First-principles data

At the PBEsol+DMFT level, intermetallic CoCu3 [P4/nmm] shows a computed bandgap of 0.00 eV.

According to HSE06, RbGd2CuS4 [Cmcm] has a computed bandgap of 1.96 eV.

According to HSE06, interstitial B in amorphous LaAlO3 (mean over sites) (remark: this method failed its lab check; a learned potential made the glass) has an effective Hubbard U in charge state +2 of -0.74 eV.

At the r²SCAN level, intermetallic BaAu5Ga3 [Cmcm] shows a nearest-neighbour bond length d(Au–Ga) of 2.49 Å and a nearest-neighbour bond length d(Ba–Au) of 3.59 Å.

According to r²SCAN, Zr7B3 glass (remark: a learned potential made the glass; this method failed its lab check) has a thermal conductivity at 600 K of 8.67 W/m-K.

At the rVV10 level, a Sb atom occupying a S lattice site (Sb_{S}) in beta-gallium(II) sulfide [P6_3/mmc] (1-in-16 replacement) shows a ΔE_sub of 2.60 eV.

At the HSE06 level, CsNH2SO3 [P21/c] shows a computed bandgap of 7.03 eV.

At the r²SCAN level, intermetallic Ba2MgGa4Sn3 [P-4m2] shows a perceptual lightness L* of 81, a CIE 1976 a* coordinate of 0.00, a CIELAB yellow-blue coordinate b* of -1 and a CIE 1976 a,b chroma of 1.

According to HSE06, the cadmium mercury zinc sulfide Cd2Hg2ZnS5 [I-4m2] has a wavenumber of the lowest-lying optical phonon at the Brillouin zone centre (negative if imaginary) of 29.44 1/cm.

At the HSE06 level, InFeF6 [P-1] (-1% uniaxial strain along [11-20]) (remark: doubtful: two programs disagree under PBEsol) shows an a-axis length of 5.416 Å and a b-axis length of 5.440 Å.

According to r2SCAN with HSE06 band edges, a Zn atom occupying a Sc lattice site (Zn_{Sc}) in magnesium scandium gallium oxide MgScGaO4 [Imma] (in the growth limit that most favours this defect) (remark: further charges may be stable) has a formation energy ΔEf with the Fermi level at the center of the bandgap of 0.31 eV.

At the r²SCAN level, the rubidium barium cerium oxide Rb3Ba2CeO6 [C2/m] shows a magnetic ordering (Curie) temperature of 74 K, a mean-field ordering temperature of 106 K, a Curie–Weiss θ of 106 K and a magnon bandwidth W of 610 meV.

According to r2SCAN with spin–orbit coupling, the vanadium tin antimonide VSnSb [Fmmm] has a vanadium orbital moment m_orb for S ∥ a of -0.029 μ_B.

At the rSCAN level, TaMoCN [P-3m1] shows a mean atomic volume of 10.7 Å^3/atom.

According to HSE06, the (311) facet of half-Heusler LiAlSi (half a layer of Si termination above Li, from the bulk band edges) has a surface electron affinity of 3.46 eV.

At the GFN1-xTB (tight binding) level, Ge5Si [P3m1] (-0.8% uniaxial strain parallel to [0001]) shows a strain energy of 0.517 meV atom⁻¹ and a σ (uniaxial, tension positive) of -0.865 GPa.

According to r²SCAN, Sc4Ag [I4/mmm] has a density of states at the Fermi level of 0.81 per eV per atom.

At the r²SCAN level, the barium strontium ruthenium oxide Ba2SrRuO6 [I4/m] (at T = 300 K) shows a cubic-to-harmonic force ratio in percent at classical thermal displacements of 16, a four-phonon scattering as a percentage of all scattering of heat-carrying phonons of 27 and a percentage contribution of tunneling to thermal conductivity of 32.

According to r²SCAN, the (110) facet of lithium zinc iron sulfide LiZn2FeS4 [Pmc2_1] has a surface formation energy of 0.47 J/m².

According to r²SCAN, a dilute Ag dopant in hafnium aluminum nitride Hf3Al3N [Fd-3m] (remark: it replaces Al; with a chemical potential of -0.55 eV for the replaced atom) has an enthalpy of solution from the pure element of -0.46 eV.

According to r2SCAN+rVV10, qtz-C8H4F6N4Zn has a shear modulus of 4.5 GPa, a Young's modulus E of 12.6 GPa, a Poisson's ratio σ of 0.39, a mass density of 2.11 g cm⁻³, a bulk modulus under hydrostatic loading of 12.6 GPa and a universal anisotropic index of 3.7.

At the r2SCAN and r2SCAN+rVV10 level, the silver magnesium indium selenide AgMgInSe3 [Cm] shows an ion-clamped dielectric constant of 6.38, an ionic dielectric constant ε_ion of 2.68, a RI of 2.53, a birefringence δ of 0.057, a sub-bandgap reflectance of 0.187 and an electronic dipole polarizability of 24.9 Å³ per formula unit.

At the r2SCAN+rVV10 level, orthorhombic SrSn(010)/hexagonal NiSb(0001) shows a shortest nearest-neighbour distance across the interface of 2.51 Å and a work function difference (SrSn minus NiSb) of -2.48 eV.

At the dielectric-dependent PBE0 level, the amorphous Nd0.6Si0.4O1.7/4H-SiC interface (remark: a learned potential made the glass; 4f levels left out) shows a computed Eg of the dielectric of 6.524 eV.

At the r²SCAN level, OsSbTe [P2_1/c] shows a phonon thermal conductivity κph in the direction where it is highest, from the Boltzmann equation with r2SCAN at room temperature of 21.28 W/m-K.

According to HSE06+D3(BJ), LiH4PCO3 [P21/c] (-1.2% uniaxial strain along [010]) has an electron effective mass m* of 0.62 m_0.

At the LDA level, the barium cobalt lithium nitride Ba2CoLiN [P4/mmm] (keeping the Ba2CoAgN lattice) shows a density of states N(E) averaged over approximately EF ± 0.2 eV of 0.540 states/eV per atom and a maximum atom-resolved spin moment of 0.000 μ_B.

According to GW (G₀W₀@r2SCAN), Zr2CN4 [P-3m1] has a computed bandgap of 2.93 eV.

At the r2SCAN+U level, the rubidium indium plutonium bromide RbIn2PuBr6 [R3] shows a magnetic moment at the Pu site of 4.81 μ_B.

At the r2SCAN0 level, the barium indium oxide Ba3In2O6 [I4/mmm] shows a computed bandgap of 3.06 eV. As measured, it has a band gap of 2.8 eV (tetragonal, powder).

According to r²SCAN, Cs3RbRu2O8 [P-3m1] has a mean combined spin moment of each Ru atom and the polarization it induces of 2 μ_B.

At the r²SCAN level, the rubidium sodium beryllium oxide RbNa5Be8O11 [P-1] shows a K/G of 1.81, a longitudinal acoustic velocity of 6.75 km s⁻¹, a shear sound velocity of 3.81 km s⁻¹, a vm of 4.23 km s⁻¹, a TD of 571 K and a glass limit of κ_lat of 1.6 W/m-K.